formula & space group & measured & functional & volume per atom [Å³/atom] \\
\hline
VZnGa2 & I-4m2 & - & vdW-DF3-opt2 & 14 \\
Pt2Ni3 & R-3m & - & r²SCAN & 13 \\
MnVAsO6 & P-31c & - & r2SCAN+U & 10 \\
YAgSiS4 & P21/m & - & r²SCAN & 23 \\
LaAg2BiO2Se2 & P4mm & - & GGA-PBEsol & 19 \\
MgNb2O6 & Pbcn & volume = 11.31 Å³/atom (diffraction) & HSE & 11 \\
Ni2IrSn4 & R-3m & - & r²SCAN & 19 \\
Ba2AgAu3Sn4 & P-4m2 & - & r²SCAN & 26 \\